Calculated properties

MnN [Pmmn] | r2SCAN meta-GGA | total magnetic moment per atom 0.00 μB per atom
ordered BeTe0.75Se0.25 [P-4m2], Be vacancy, at (x, y, z) = (0, 0.5, 0.61), Wyckoff 2g | r2SCAN with HSE06 band edges (remark: further charges may be stable) | charge-state transition level (1-/2-) referenced to the VBM 1.00 eV | charge-state transition level (1-/2-) under the CBM 1.63 eV
SiS2 [Pna2_1] | rev-vdW-DF2 | structural energy difference relative to the I-42d form 24.99 meV atom⁻¹
Y2IrCu2 [C2/m] | r2SCAN meta-GGA | ε2 at 0.5 eV excluding the intraband (Drude) term 68 | ε2 at 0.75 eV excluding the intraband (Drude) term 48 | ε2 at 1 eV excluding the intraband (Drude) term 30 | ε2 at 1.25 eV excluding the intraband (Drude) term 25 | ε2 at 1.5 eV excluding the intraband (Drude) term 25 | ε2 at 2 eV excluding the intraband (Drude) term 18
DyPS4 [I41/acd], F on S's site, site 32g at 0.09 0.11 0.0 | r2SCAN with HSE06 band edges | zero-phonon line (ZPL) for electron capture at q = 0 1.71 eV | Franck–Condon relaxation energy on electron trapping by the 0 charge state 0.88 eV | mean energy of the phonons coupled to electron capture by a center of charge 0 39 meV | lower-bound estimate of the Huang–Rhys parameter S for electron trapping in charge state 0 22.9 | classical barrier for nonradiative electron capture in the 0 charge state 0.20 eV | peak photon energy emitted if electron capture by the 0 charge state is radiative 0.83 eV
(100) ordered ZnTe0.2Se0.8 surface [I-4m2], outermost layer Zn5TeSe4, subsurface Zn5TeSe4, from the bulk band edges | HSE06 hybrid DFT | surface ionisation energy 5.89 eV
Y2ScMgO [P4/mmm] | r2SCAN meta-GGA | reflectance at 450 nm 50 % | reflectance at 550 nm 53 % | reflectance at 633 nm 51 % | reflectance at 650 nm 50 %
Cs3AgMn2Br9 [P-3m1] | r2SCAN+U+rVV10 | Js 0.23 T | DOS spin polarization at EF 100 %
TaNbMnFe [F-43m] | r2SCAN meta-GGA | DOS(EF) 0.55 per eV per atom
La3Ir2Sn7 [Cmmm] | r2SCAN meta-GGA | free-carrier plasma frequency 3.36 eV | root mean square (RMS) electron velocity on the Fermi surface 4.73 ×10⁵ m/s | bulk resistivity × electron mean free path 22.2 ×10⁻¹⁶ Ω m² | plasma frequency along the direction where it is lowest 2.14 eV | max. plasma freq. 3.86 eV | ρ0λ along the best axis 17.2 ×10⁻¹⁶ Ω m²
(01-12) MoF3 surface [R-3c], outermost layer a half-occupied layer of F, subsurface F and Mo | r2SCAN+U | offset of the empty surface band minimum below the bulk CBM 0.28 eV | scalar surface stress ½ Tr f (positive if tensile) 1.4 N/m
LiTlS [P4/nmm] | DFT (PBEsol) | K0 26 GPa
Ga8BiAs7 [F-43m] | r2SCAN meta-GGA | E above hull 37 meV atom⁻¹ | cohesive energy (E_coh) 3.18 eV atom⁻¹ | density 5.63 g/cm^3 | E_form (SOC) -0.359 eV atom⁻¹ | electronic density of states N(EF) with SO coupling 0.004 per eV per atom
CeGa [Cmcm] | r2SCAN meta-GGA | CIE L* 78 | a* value -1 | CIE 1976 b* coordinate 7 | CIELAB chroma C* 7
YCu3Al2 [Cmmm] | BEEF-vdW | volume per atom 16.2 A^3/atom
PtCu2 [I41/amd], (001) surface, 11.1 Å film | r2SCAN+SOC | density of states within about 0.2 eV of the Fermi energy 0.486 states/eV per atom
K2NaTiOF5 [I4mm] | TM (remark: doubtful: the cell isn't fully relaxed) | formation energy from the elements -3.13 eV atom⁻¹
Li2MnRhO6 [C2] | r2SCAN meta-GGA | hole effective mass along the b axis 1.4 mₑ | hole effective mass along a 1.6 mₑ
Sr2InAlS5 [Cmc21], holes | HSE06+SOC | Seebeck coefficient α for a doping density of 1e+18/cm³ at 900 K 816 μV K⁻¹ | Seebeck coefficient α for a doping density of 1e+19/cm³ at 900 K 618 μV K⁻¹ | Seebeck coefficient α for a doping density of 1e+20/cm³ at 900 K 420 μV K⁻¹ | Seebeck coefficient α for a doping density of 1e+21/cm³ at 900 K 226 μV K⁻¹
zircon-type LuVO4 [I4_1/amd], O self-interstitial | HSE06 hybrid DFT | charge-state transition level (2+/1+) referenced to the VBM 0.32 eV | charge-state transition level (2+/1+) under the CBM 4.16 eV | charge-state transition level (1+/0) referenced to the VBM 1.06 eV | charge-state transition level (1+/0) under the CBM 3.42 eV | charge-state transition level (0/2-) referenced to the VBM 3.43 eV | charge-state transition level (0/2-) under the CBM 1.05 eV
Ga3In3P2Sb4 [Cm], +1.5% biaxial strain in the (001) plane | r2SCAN meta-GGA | strain energy 4.484 meV atom⁻¹ | average in-plane stress (σxx + σyy)/2 (tensile > 0) 1.659 GPa
BiInWO6 [P-31c], electrons | HSE06+SOC | maximum PF/τ at room temperature 9.8 ×10¹⁰ W/(m K² s) | maximum PF/τ at 600 K 25 ×10¹⁰ W/(m K² s) | maximum PF/τ at 900 K 36 ×10¹⁰ W/(m K² s)
CuMn4GaSe8 [I-4m2], neutral Se vacancy (next to 1 Ga and 3 Mn), 28-atom simulation cell, with respect to the elemental phases | DFT (PBEsol) | formation enthalpy 1.98 eV
La2Cu2P3 [C2/m] | r2SCAN meta-GGA | reflectance at 450 nm 42 % | reflectance at 550 nm 44 % | reflectance at 633 nm 41 % | reflectance at 650 nm 42 %
Y6MoO12 [R-3], Y self-interstitial | HSE06 hybrid DFT (remark: further charges may be stable) | charge-state transition level (3+/2+) referenced to the VBM 2.44 eV | charge-state transition level (3+/2+) under the CBM 1.41 eV | charge-state transition level (2+/1+) referenced to the VBM 3.43 eV | charge-state transition level (2+/1+) under the CBM 0.43 eV
B1 ThAs | r2SCAN+rVV10 | G 52.1 GPa | Young's modulus 135 GPa | Poisson ratio 0.29 | density 9.48 g/cm^3 | K 109 GPa | universal anisotropy factor AU 2.8 [observed: bulk modulus = 118 GPa (high-pressure X-ray diffraction)]
Ba2Te3 [P-1] | r2SCAN+rVV10 | G 9.9 GPa | Young's modulus 26.7 GPa | Poisson ratio 0.34 | density 5.24 g/cm^3 | K 26.9 GPa | universal anisotropy factor AU 6.2
YSi2 [Cmcm] | r2SCAN meta-GGA | volume per atom 20.2 A^3/atom [observed: YSi2 (P6/mmm): volume = 17.53 Å³/atom (diffraction)]
Cu2ZrSeS2 [C2/m], holes | r2SCAN+SOC (remark: The undoped crystal's own electrons and holes change the coefficient by 10 μV/K or more up to 10¹⁸ per cm³ at 600 K and up to 10¹⁹ at 900 K, and the second set's often at heavier doping and lower temperature too. Those values hang on the gap, and on giving electrons and holes the same relaxation time. r2SCAN usually makes a gap too narrow. HSE06 gives these bands a gap of 1.23 eV) | maximum S²σ/τ at room temperature for abs(S) ≥ 100 μV/K 4.8 ×10¹⁰ W/(m K² s)
SnTa3S6 [P6_3/mcm] | r2SCAN meta-GGA | superconducting energy gap 0.028 meV | λL 98 nm | superconducting coherence length 2300 nm | electronic heat capacity coefficient renormalised by electron-phonon coupling 8.1 mJ/(K² mol of formula units) | spin-summed Fermi-level DOS 0.25 per eV per atom | plasma frequency ωp 2.4 eV
Ag3CuIn2 [Pm] | HSE06 hybrid DFT | volume per atom 18.3 A^3/atom
Mg2OSe [Pmmn] | HSE06 hybrid DFT | theoretical direct gap Eg^dir 3.62 eV | theoretical band gap with SOC 3.55 eV